Computed values

We ran HSE on Rb$_{2}$ZrI$_{4}$Br$_{2}$ in #139 and found that its theoretical energy band gap is 2.65 eV.
We ran HSE on Lu$_{2}$WO$_{6}$ in #13 (spin-unpolarized) and found that its theoretical energy band gap is 4.81 eV.
When TeS2 in C2 (+2.25% shear strain between [001] and [010]) is calculated with M05-2X, the theoretical energy band gap is 4.31 eV.
We ran r²SCAN on ordered Sc$_{0.75}$Ga$_{0.25}$N in #12 and found that its theoretical energy band gap is 0.97 eV.
We ran HSE on RbKV$_{2}$Br$_{8}$ in #148 and found that its theoretical energy band gap is 3.22 eV.
When RhSb$_{3}$S$_{8}$ in #166 is calculated with HSE, the theoretical energy band gap is 0.00 eV.
We ran HSE on HfFeIrGa in #216 and found that its theoretical energy band gap is 1.10 eV.
We ran rev-vdW-DF2 on Nb$_{6}$FeAl in #200 and found that its theoretical energy band gap is 0.00 eV.
We ran HSE on Sr$_{2}$HfTe$_{4}$ in #55 and found that its theoretical energy band gap is 1.01 eV.
We ran GGA-PBEsol on PbZn4S3Se2 in C2/m and found that its theoretical energy band gap is 0.00 eV.
We ran HSE12s on the (100) surface of SbTeSe in C2/m (12.5 Å film) and found that its theoretical energy band gap is 0.00 eV.
When FePTe in #14 is calculated with mTASK, the theoretical energy band gap is 1.26 eV.
When the (101) surface of Ti3Ru2Pt in P4/mmm (11.7 Å film) is calculated with r²SCAN, the theoretical energy band gap is 0.00 eV.
When Fe$_{6}$O$_{7}$F$_{5}$ in #6 is calculated with HSE, the theoretical energy band gap is 1.78 eV.
We ran r²SCAN on La$_{2}$VN$_{3}$ in #15 and found that its theoretical energy band gap is 0.00 eV.
We ran r²SCAN on Ba$_{3}$SrBe$_{2}$O$_{6}$ in #164 and found that its theoretical energy band gap is 2.79 eV.
When BN in #216 (under uniaxial strain of +2% in the [001] direction) is calculated with r²SCAN+D3(BJ), the theoretical energy band gap is 4.78 eV. Experiment gives unstrained BN (zincblende, F-43m) a band gap of 6.4 eV (300 K, indirect).
When the (10$\bar{1}$0) surface of CaZnO$_{2}$ in #152 (slab thickness = 11.0 Å) is calculated with HISS, the theoretical energy band gap is 4.46 eV.
When Li$_{2}$Mn$_{3}$TeO$_{8}$ in #15 is calculated with HSE, the theoretical energy band gap is 2.01 eV.
When GeIr$_{2}$O$_{6}$ in #58 is calculated with r²SCAN, the theoretical energy band gap is 0.00 eV.
We ran MS-PBEl on the (100) surface of Ca$_{2}$In$_{3}$ in #43 (slab thickness = 10.8 Å) and found that its theoretical energy band gap is 0.00 eV.
We ran HSE on Cs$_{4}$P$_{2}$Se$_{9}$ in #15 and found that its theoretical energy band gap is 2.44 eV.
When stannite Cu$_{2}$ZnSiTe$_{4}$ (biaxially strained by +2.4% in the (001) plane, cell otherwise fixed) is calculated with OFR2, the theoretical energy band gap is 0.24 eV. Experiment gives unstrained Cu2ZnSiTe4 (tetragonal, I-42m) a band gap of 1.47 eV.
When Cr2B in Fddd is calculated with GGA-PBEsol, the theoretical energy band gap is 0.00 eV. Experimentally, it has a band gap of 0 eV (a metal, no gap).